We ran GGA-PBEsol on hexagonal LuAuSn (space group No. 186) (remark: doubtful) and found that its phonon-limited in-plane resistivity ρ_ab at 300 K is 26.46 uOhm cm, its phonon contribution to the c-axis resistivity at 300 K is 76.56 uOhm cm, its electron-phonon coupling parameter is 0.119 and its electron MFP at 300 K is 22.45 nm. When SrMgHgP2 (space group P21/m) is calculated with r²SCAN, the density is 5.26 g/cc and the cohesive energy is 2.97 eV per atom. We ran r²SCAN on antiperovskite Ni3ZnC and found that its B_0 is 214 GPa. We ran r2SCAN+D4 on HfNCl (space group R-3m) and found that its effective mass of electrons is 0.89 m_0. When tetragonal AlB2P3 (space group No. 119) is calculated with GGA-PBE, the Voigt–Reuss–Hill shear modulus is 95.23 GPa, the modulus of elasticity (Hill average) is 227.6 GPa, the second-order elastic constant C11 is 263.9 GPa, the second-order elastic constant C12 is 28.09 GPa and the second-order elastic constant C13 is 69.12 GPa. We ran r²SCAN on Ta2Si (space group I4/mcm) and found that its electronic DOS in a window of about ±0.2 eV centered on the Fermi energy is 0.499 states/eV per atom. We ran r²SCAN on cubic ScPt (space group No. 221) (on the lattice of ScRu) and found that its electronic DOS in a window of about ±0.2 eV centered on the Fermi energy is 0.520 states/eV per atom and its Fermi-surface average of v_F is 8.392 10⁵ m/s. We ran WC on AgCuAl2 (space group Fm-3m) and found that its average volume per atom is 15 A^3/atom. When a sheet of trigonal In2TeSe (space group No. 156) (2 layers) is calculated with rev-vdW-DF2, the cleaving energy is 0.3 J/m2. In experiments on Li2Se (Fm-3m) at ambient pressure, the volume is 18.05 Å³/atom (diffraction). When antifluorite dilithium selenide (at 6 GPa) is calculated with PET-OMAD-S (machine-learned potential), the average volume per atom is 15 A^3/atom. When rhombohedral CaMgTi2O6 (space group No. 146) is calculated with PBE0, the calculated E_g is 5.8 eV. We ran r²SCAN on Sc2C (space group P-3m1) and found that its bandwidth of hyperbolic dispersion is 0.00 eV, its C*_ab is 6, its CIE L* is 64, its a* value is -4, its b* (yellowness/blueness) is 3 and its lowest plasma energy E_p over electric-field directions is 2.34 eV. When tetragonal SrAg2Si2 (space group No. 139) is calculated with GGA-PBEsol, the electronic DOS in a window of about ±0.2 eV centered on the Fermi energy is 0.292 states/eV per atom, the Voigt–Reuss–Hill shear modulus is 47.42 GPa, the modulus of elasticity (Hill average) is 119.8 GPa, the second-order elastic constant C11 is 145.3 GPa, the second-order elastic constant C12 is 33.54 GPa and the second-order elastic constant C13 is 63.79 GPa. We ran GGA-PBEsol on CrB-type niobium monoboride and found that its electronic DOS in a window of about ±0.2 eV centered on the Fermi energy is 0.236 states/eV per atom, its Fermi-surface average of v_F is 5.930 10⁵ m/s, its unscreened plasma energy averaged over polarisation directions is 4.911 eV and its ρ × λ (directional average) is 13.74 10⁻¹⁶ Ω m². In experiments on CrO(OH) (bracewellite, Pnma), the density is 4.286 g/cm³ (calculated from X-ray cell). When CrO(OH) (space group Pna21) is calculated with r2SCAN+U, the density is 4.50 g/cc and the formation energy with respect to competing phases is 11 meV atom⁻¹. Measurements on GaP (F-43m) find a formation enthalpy of -101 kJ/mol. We ran HSE on wurtzite gallium(III) phosphide (space group No. 186) and found that its formation enthalpy is -0.5 eV per atom.